Simulation summary

first-order quasi-harmonic phonons in HSE06 (with r2SCAN's k-mesh correction) gives Al4SbAs3 [P-43m] a mean linear thermal expansion at 300 K by HSE06 of 4.3 10⁻⁶/K, a mean linear thermal expansion from 300 to 1000 K by HSE06 of 5.1 10⁻⁶/K, a mean Grüneisen parameter at 300 K by HSE06 of 0.60, a thermal pressure coefficient at 300 K by HSE06 of 0.89 MPa/K, a Reuss bulk modulus at 300 K by HSE06 of 68.3 GPa and a heat capacity at constant pressure at 300 K by HSE06 of 177.6 J/(mol K). first-order quasi-harmonic phonons in HSE06 (with r2SCAN's k-mesh correction) predicts that B2 NiAl [Pm-3m] has a mean linear thermal expansion at 300 K by HSE06 of 12.3 10⁻⁶/K, a mean linear thermal expansion from 300 to 1000 K by HSE06 of 13.3 10⁻⁶/K, a mean Grüneisen parameter at 300 K by HSE06 of 1.95, a thermal pressure coefficient at 300 K by HSE06 of 6.16 MPa/K, a Reuss bulk modulus at 300 K by HSE06 of 162.5 GPa and a heat capacity at constant pressure at 300 K by HSE06 of 46.0 J/(mol K). In the lab, NiAl (Pm-3m) shows a linear thermal expansion coefficient of 15.1 10⁻⁶/K (B2 (CsCl type)), a bulk modulus of 166 GPa and a heat capacity of 45.9 J/(mol K) (300 K). first-order quasi-harmonic phonons in HSE06 (with r2SCAN's k-mesh correction) gives ScSbO4 [P21/c] a mean linear thermal expansion at 300 K by HSE06 of 3.8 10⁻⁶/K, a mean linear thermal expansion from 300 to 1000 K by HSE06 of 5.2 10⁻⁶/K, a mean Grüneisen parameter at 300 K by HSE06 of 0.85, a thermal pressure coefficient at 300 K by HSE06 of 2.19 MPa/K, a Reuss bulk modulus at 300 K by HSE06 of 189.5 GPa and a heat capacity at constant pressure at 300 K by HSE06 of 109.8 J/(mol K). first-order quasi-harmonic phonons in HSE06 (with r2SCAN's k-mesh correction) predicts that hexagonal Hf₂TiTaAl₃ [P6mm, No. 183] has a mean linear thermal expansion at 300 K by HSE06 of 7.5 10⁻⁶/K, a mean linear thermal expansion from 300 to 1000 K by HSE06 of 8.0 10⁻⁶/K, a mean Grüneisen parameter at 300 K by HSE06 of 1.43, a thermal pressure coefficient at 300 K by HSE06 of 3.05 MPa/K, a Reuss bulk modulus at 300 K by HSE06 of 133.6 GPa and a heat capacity at constant pressure at 300 K by HSE06 of 161.7 J/(mol K). first-order quasi-harmonic phonons in HSE06 (with r2SCAN's k-mesh correction) predicts that TiNb3O6 [R-3] has a mean linear thermal expansion at 300 K by HSE06 of 4.6 10⁻⁶/K, a mean linear thermal expansion from 300 to 1000 K by HSE06 of 5.8 10⁻⁶/K, a mean Grüneisen parameter at 300 K by HSE06 of 0.96, a thermal pressure coefficient at 300 K by HSE06 of 2.30 MPa/K, a Reuss bulk modulus at 300 K by HSE06 of 164.8 GPa and a heat capacity at constant pressure at 300 K by HSE06 of 189 J/(mol K). first-order quasi-harmonic phonons in HSE06 (with r2SCAN's k-mesh correction) gives sinoite (Si₂ON₂) a mean linear thermal expansion at 300 K by HSE06 of 0.8 10⁻⁶/K, a mean linear thermal expansion from 300 to 1000 K by HSE06 of 2.2 10⁻⁶/K, a mean Grüneisen parameter at 300 K by HSE06 of 0.19, a thermal pressure coefficient at 300 K by HSE06 of 0.35 MPa/K, a Reuss bulk modulus at 300 K by HSE06 of 149.3 GPa and a heat capacity at constant pressure at 300 K by HSE06 of 68.0 J/(mol K). When it is measured, the linear thermal expansion coefficient is 2.86 10⁻⁶/K (polycrystal, 100% dense, 293 to 473 K, differential dilatometry). first-order quasi-harmonic phonons in HSE06 (with r2SCAN's k-mesh correction) gives wurtzite ZnO [P63mc] a mean linear thermal expansion at 300 K by HSE06 of 4.8 10⁻⁶/K, a mean linear thermal expansion from 300 to 1000 K by HSE06 of 6.3 10⁻⁶/K, a mean Grüneisen parameter at 300 K by HSE06 of 0.74, a thermal pressure coefficient at 300 K by HSE06 of 2.04 MPa/K, a Reuss bulk modulus at 300 K by HSE06 of 140.4 GPa and a heat capacity at constant pressure at 300 K by HSE06 of 40.2 J/(mol K). Experiment gives it a linear thermal expansion coefficient of 3 10⁻⁶/K (ceramic, 298 K, 0.5% porosity), a Grüneisen parameter of 0.814 (zincite, 298 K), a bulk modulus of 139.4 GPa (zincite, polycrystal, 298 K, adiabatic, 99% dense, ultrasonic interferometry) and a heat capacity of 40.25 J/(mol K) (zincite, 298 K). first-order quasi-harmonic phonons in HSE06 (with r2SCAN's k-mesh correction) predicts that tetragonal La₃Si₆N₁₁ [P4bm, No. 100] has a mean linear thermal expansion at 300 K by HSE06 of 3.1 10⁻⁶/K, a mean linear thermal expansion from 300 to 1000 K by HSE06 of 4.4 10⁻⁶/K, a mean Grüneisen parameter at 300 K by HSE06 of 0.71, a thermal pressure coefficient at 300 K by HSE06 of 1.47 MPa/K, a Reuss bulk modulus at 300 K by HSE06 of 159.5 GPa and a heat capacity at constant pressure at 300 K by HSE06 of 314 J/(mol K). first-order quasi-harmonic phonons in HSE06 (with r2SCAN's k-mesh correction) predicts that tetragonal Ba₂HBr₂F [P4/nmm, No. 129] has a mean linear thermal expansion at 300 K by HSE06 of 25.1 10⁻⁶/K, a mean Grüneisen parameter at 300 K by HSE06 of 1.72, a thermal pressure coefficient at 300 K by HSE06 of 2.40 MPa/K, a Reuss bulk modulus at 300 K by HSE06 of 29.4 GPa, a heat capacity at constant pressure at 300 K by HSE06 of 135.6 J/(mol K) and a volume at 300 K with vibrations by HSE06 of 26.35 Å³ per atom. first-order quasi-harmonic phonons in HSE06 (with r2SCAN's k-mesh correction) predicts that tetragonal CaBe₂N₂ [I4/mcm, No. 140] has a mean linear thermal expansion at 300 K by HSE06 of 10.7 10⁻⁶/K, a mean linear thermal expansion from 300 to 1000 K by HSE06 of 12.7 10⁻⁶/K, a mean Grüneisen parameter at 300 K by HSE06 of 1.28, a thermal pressure coefficient at 300 K by HSE06 of 3.05 MPa/K, a Reuss bulk modulus at 300 K by HSE06 of 93.1 GPa and a heat capacity at constant pressure at 300 K by HSE06 of 77.0 J/(mol K). first-order quasi-harmonic phonons in HSE06 (with r2SCAN's k-mesh correction) gives orthorhombic CaNdAl₃O₇ [Cmm2, No. 35] a mean linear thermal expansion at 300 K by HSE06 of 8.0 10⁻⁶/K, a mean linear thermal expansion from 300 to 1000 K by HSE06 of 9.4 10⁻⁶/K, a mean Grüneisen parameter at 300 K by HSE06 of 1.21, a thermal pressure coefficient at 300 K by HSE06 of 2.75 MPa/K, a Reuss bulk modulus at 300 K by HSE06 of 112.9 GPa and a heat capacity at constant pressure at 300 K by HSE06 of 214 J/(mol K). first-order quasi-harmonic phonons in HSE06 (with r2SCAN's k-mesh correction) gives Ti4MoC5 [R-3m] a mean linear thermal expansion at 300 K by HSE06 of 6.2 10⁻⁶/K, a mean linear thermal expansion from 300 to 1000 K by HSE06 of 7.63 10⁻⁶/K, a mean Grüneisen parameter at 300 K by HSE06 of 1.88, a thermal pressure coefficient at 300 K by HSE06 of 5.38 MPa/K, a Reuss bulk modulus at 300 K by HSE06 of 287.7 GPa and a heat capacity at constant pressure at 300 K by HSE06 of 174 J/(mol K). first-order quasi-harmonic phonons in HSE06 (with r2SCAN's k-mesh correction) gives tetragonal K₄Zn₃F₁₀ [I4/mmm, No. 139] a mean linear thermal expansion at 300 K by HSE06 of 21.5 10⁻⁶/K, a mean Grüneisen parameter at 300 K by HSE06 of 1.46, a thermal pressure coefficient at 300 K by HSE06 of 3.79 MPa/K, a Reuss bulk modulus at 300 K by HSE06 of 55.1 GPa, a heat capacity at constant pressure at 300 K by HSE06 of 398 J/(mol K) and a volume at 300 K with vibrations by HSE06 of 14.76 Å³ per atom.